First-principles data

Formula; Symmetry; System; Functional; Remark; Result; lab value
half-Heusler LuNiSb; F-43m; -; r2SCAN; -; effective mass of electrons 0.62 m_0; -
Cs2VOF4·H2O; C2/c, monoclinic; -; r2SCAN+U; -; "E(VB) − E(VB−1) in the spin channel of the valence-band maximum 0.00 eV; splitting between the highest spin-up and highest spin-down valence states 2.51 eV"; -
LaPd3Ge; Cmcm, orthorhombic; -; r2SCAN; -; "spectral reflectance R(λ) at 450 nm 50 %; spectral reflectance R(λ) at 550 nm 46 %; spectral reflectance R(λ) at 633 nm 52 %; spectral reflectance R(λ) at 650 nm 53 %"; -
SrCa3Ag; Pm-3m, cubic; -; r2SCAN; -; ΔE_f -0.08 eV per atom; -
La2CuP2O; C2/m; -; r2SCAN; -; "average phonon frequency 204 cm^-1; Debye temp. (from avg. phonon frequency) 392 K; width of the widest forbidden frequency range between phonon bands 34 cm^-1; zero-point vibrational energy 38.0 meV atom⁻¹; isochoric specific heat capacity (298 K) 0.324 J/g·K"; -
Hg3TeSe2; Cc; -; r2SCAN+rVV10; -; "elastic shear modulus 12.7 GPa; E-modulus 35.0 GPa; Poisson's coefficient ν 0.38; D_calc 7.97 g cm⁻³; K 49.1 GPa; universal anisotropy factor A_U 1.6"; -
MnInF5; C2/c, monoclinic; -; r2SCAN+U; elastically unstable; elastic constant C46 14.2 GPa; -
Ag2B2SeS3; C2, monoclinic; temp. 300 K; r2SCAN; -; "lattice contribution to the thermal conductivity 1.5 W/m-K; isotopically pure lattice thermal conductivity 1.5 W/m-K; phonon thermal conductivity for a grain size of 100 nm 1.3 W/m-K; lattice contribution to the thermal diffusivity 0.74 mm²/s; C_V per unit volume 2.03 MJ/(m³ K); anharmonic phonon line width in % of frequency (heat-capacity-weighted average) 3.4"; -
ErCuAs2; P4/nmm, tetragonal; -; r2SCAN; -; volume per atom 18.2 A^3/atom; volume = 18.30 Å³/atom (293 K, diffraction)
Ti4Co5Ga; P4/mmm, tetragonal; -; r2SCAN; -; "V_zz at the Ga nucleus -5.06 ×10²¹ V/m²; EFG asymmetry parameter η at the Ga site 0.00; magnitude of the Ga quadrupole coupling constant 20.9 MHz; position of the highest-frequency peak in the gallium NQR spectrum 10.5 MHz"; -
SbNSe; P21/c, monoclinic; ε_biax = -1% in the (001) plane; optB88-vdW; -; calculated E_g^dir 1.120 eV; -
Pt12AgGa3; P4/mmm, tetragonal; -; r2SCAN; -; electronic density of states N(E_F) with SO coupling 0.85 per eV per atom; -
InAlSe2; Cc; -; PET-OMAD-S (machine-learned potential); -; lowest optical-branch frequency at the BZ center (negative for an imaginary mode) 32.34 cm^-1; -
hexagonal BiPO4; P3121; -; r2SCAN; -; "highest electromechanical coupling k² in the thickness-shear mode 23.7 %; largest effective transverse piezoelectric coefficient of a clamped film 1.93 C/m2; largest piezoelectric energy harvesting (PEH) figure of merit 17.9 GPa"; -
Sr2MgPd4Si3; P-4m2, tetragonal; -; r2SCAN; -; "PDOS(E_F) of strontium 4d orbitals per eV per atom of Sr 0.53; PDOS(E_F) of palladium 4d orbitals per eV per atom of Pd 0.28; PDOS(E_F) of silicon 3p orbitals per eV per atom of Si 0.75"; -
NiBSe3; C2/m, monoclinic; temp. 300 K; r2SCAN+rVV10; -; "median group speed of heat-carrying modes in the direction of poorest heat conduction 1.4 km s⁻¹; median relaxation time of heat-carrying phonons along the lowest-κ direction 82 ps"; -
amorphous O66.67Hf16.67Si16.67; -; silicon-site gallium, avg. over sites; HSE06; "this method failed its lab check; a learned potential made the glass"; "trap level E_t − E_v (0/1-) 1.00 eV; trap depth E_c − E_t (0/1-) 4.94 eV; trap level E_t − E_v (1-/3-) 4.97 eV; trap depth E_c − E_t (1-/3-) 0.97 eV"; -
Cu6ZnO4; I222, orthorhombic; -; r2SCAN+U+rVV10; -; incompressibility 82 GPa; -
Ba5Pa3O12; P21/c, monoclinic; temperature: 300, grain: 20; Boltzmann equation in PET-OMat, on a structure that the potential relaxed and DFT didn't; -; "MLIP-predicted mean relative line width of the phonon modes at room temperature from the Peierls-Boltzmann equation 7.03 %; κ_C/(κ_P + κ_C) at room temperature (phonon BTE, ML potential) 44.71 %; relative weight of the four-phonon channel in the scattering of phonons that carry heat, from MLIP-based Boltzmann transport at room temperature 15.7 %; MLIP-BTE mean free path Λ_50 at 50% thermal conductivity accumulation at room temperature 12.5 nm"; -
LiFeSi2O6 clinopyroxene; P21/c, monoclinic; -; r2SCAN+U; -; calculated smallest direct gap 2.99 eV; -
PtAgZn2; Pmmm; -; r2SCAN; -; "interband ε_2 at 0.5 eV 41; interband ε_2 at 0.75 eV 24; interband ε_2 at 1 eV 25; interband ε_2 at 1.25 eV 15; interband ε_2 at 1.5 eV 8.3; interband ε_2 at 2 eV 4.8"; -
Ba2Ge; Pnma, orthorhombic; barium monovacancy, Wyckoff position 4c at (0.02, 0.25, 0.17), growth conditions giving the defect its lowest formation energy; r2SCAN with HSE06 band edges; -; "defect formation energy of the +2 charge state for E_F at the valence band edge 2.12 eV; defect formation energy of the 0 charge state for E_F at the valence band edge 1.60 eV; defect formation energy of the -1 charge state for E_F at the valence band edge 1.61 eV; defect formation energy of the -2 charge state for E_F at the valence band edge 1.63 eV"; -
CuInV4S8; I-4m2, tetragonal; -; r2SCAN; -; E(VB) − E(VB−1) in the spin channel of the valence-band maximum 0.00 eV; -
ZnPdF6; R-3, rhombohedral; fluorine-site sulfur, at the allowed chemical potentials that minimize its formation energy; r2SCAN with HSE06 band edges; further charges may be stable; "defect formation energy of the +2 charge state for E_F at the valence band edge 3.13 eV; defect formation energy of the +1 charge state for E_F at the valence band edge 4.46 eV; defect formation energy of the 0 charge state for E_F at the valence band edge 6.30 eV; defect formation energy of the -1 charge state for E_F at the valence band edge 10.18 eV"; -